1. ZrAgSn in P63mc: DFT (r2SCAN) crystallographic density Dx 8.49 g cm⁻³, signed distance to the hull of all other phases (positive above) 96 meV per atom, crystal binding energy relative to isolated atoms 4.24 eV/atom, N(EF) 0.34 per eV per atom
2. rock-salt CsCl in Fm-3m, -1% uniaxial strain along [110]: revPBE+D3 strain-induced change in total energy 0.238 meV per atom, uniaxial tensile stress (negative in compression) -0.170 GPa
3. 4H-ZnS in P63mc, hexagonal: DFT (PBEsol) ε(0) 8.9 [lab value: ZnS (phase not stated): static permittivity = 8.7 (polycrystal, static (0 Hz))]
4. Bi2Te3, 2D sheet, bilayer, 0° twist, Te atop Bi: PBE+D3(BJ) adhesion energy between the two layers 0.373 J m-2
5. cubic BaSrHfTiO6 in F-43m, cubic: DFT (PBEsol) one-third of the trace of the high-frequency dielectric tensor 5.397
6. antifluorite K2Se in Fm-3m, cubic: DFT (PBEsol) K0 18 GPa
7. monoclinic Mg2ScOsO6 in C2/m, monoclinic: DFT (r2SCAN) largest site-resolved magnetic moment 1.38 μ_B, volume magnetization μ0M 0.00 T, magnetic energy difference ΔE = E_other − EFM (lowest-energy other order) -41 meV per magnetic atom
8. hexagonal NbC in P63/mmc, hexagonal: PET-MAD-S 1.6 (machine-learned potential) elastic stiffness constant C44 130.7 GPa, Poisson's ratio (Voigt–Reuss–Hill average) 0.290, polycrystalline longitudinal elastic wave velocity vl 8.115 km/s, aggregate shear-wave velocity VS 4.410 km/s, elastic Debye temperature θD 650.3 K [lab value: NbC (Fm-3m): Poisson's ratio = 0.22 (298 K); NbC (NaCl type, Fm-3m): Debye temperature = 637 K (298 K, diffraction, X-ray Debye-Waller factors)]
9. Ni2CuGa in Fm-3m: DFT (r2SCAN) magnetic moment per atom 0.00 μB/atom
10. trigonal Mg3FeO4(OH) in P-3m1, trigonal: r2SCAN+rVV10 largest site-resolved magnetic moment 3.47 μ_B, volume magnetization μ0M 0.00 T, magnetic energy difference ΔE = E_other − EFM (lowest-energy other order) -341 meV per magnetic atom
11. tetragonal Sc2FeH2 in I4/mmm, tetragonal: DFT (PBE) magnetic moment per atom 0.00 μB/atom
12. tetragonal HfW2ZrN2 in P4mm, tetragonal: DFT (LDA) ΔEf -0.79 eV/atom
13. CaNiPt in Imma: DFT (r2SCAN) magnetic moment per atom 0.00 μB/atom
14. tetragonal LaCo2As2 in I4/mmm, tetragonal: DFT (PBE) magnetic moment per atom 0.33 μB/atom [lab value: net moment = 0.176 μB/atom (with 1.98 Co atoms per formula unit, at 10 K, from the magnetisation in a field, on a polycrystal)]
15. alpha-Al, biaxial ε∥ = -1%, (110) plane: PBE+D3(BJ) (remark: doubtful: the k-mesh, or the interpolation on it, may be too coarse) V/N 15.7 Å3/atom [lab value: unstrained Al (Fm-3m): volume = 16.41 Å³/atom (diffraction)]
16. monoclinic Ra3PdSe5 in P21/m, monoclinic: r2SCAN+rVV10 magnetic moment per atom 0.00 μB/atom
17. trigonal Sn2SiGe3 in P3m1, trigonal: PET-OMat-S (machine-learned potential) elastic stiffness constant C44 29.01 GPa
18. KZnNiF7 in Imma: DFT (r2SCAN) magnetic moment per atom 0.00 μB/atom
19. L12 Pd3Sn: DFT (PBEsol) crystallographic density Dx 11.59 g cm⁻³, average nearest-neighbour interatomic distance 2.810 angstrom, cell length a 3.974 angstrom, avg. NN distance at the Sn site (12 neighbors) 2.810 angstrom [lab value: a = 3.978 Å (ordered Cu3Au type)]
20. cubic Tl3TaO4 in I-43m, cubic: DFT (PBEsol) one-third of the trace of the high-frequency dielectric tensor 5.814, mean long-wavelength refractive index 2.411, refractive index difference ne − no 0.000
21. hexagonal RbRuO3 in P63/mmc, hexagonal: DFT (r2SCAN) crystallographic density Dx 4.77 g cm⁻³, signed distance to the hull of all other phases (positive above) 18 meV per atom, crystal binding energy relative to isolated atoms 4.49 eV/atom
22. triclinic La3CI5 in P-1, triclinic: hybrid DFT (HSE06) calculated minimum direct band gap 0.67 eV, calculated band gap including spin-orbit coupling 0.54 eV
23. ZnAl2GeN4 in Pc: r2SCAN+rVV10 crystallographic density Dx 4.76 g cm⁻³, signed distance to the hull of all other phases (positive above) 8 meV per atom, crystal binding energy relative to isolated atoms 5.08 eV/atom
24. ZnTe in F-43m, at 2 GPa: DFT (PBEsol) isotropic shear modulus μ (Hill approximation) 24.29 GPa, aggregate Young's modulus Y (VRH) 64.29 GPa, elastic stiffness constant C11 81.18 GPa, elastic stiffness constant C12 50.35 GPa, elastic stiffness constant C44 32.95 GPa [lab value: ZnTe (F-43m) at ambient pressure: shear modulus = 23.5 GPa; ZnTe (cubic, F-43m) at ambient pressure: C11 = 71.34 GPa (single crystal, 298 K, constant E), C12 = 40.7 GPa, C44 = 30.8 GPa; ZnTe (zincblende, F-43m) at ambient pressure: Young's modulus = 64 GPa (isotropic polycrystal average)]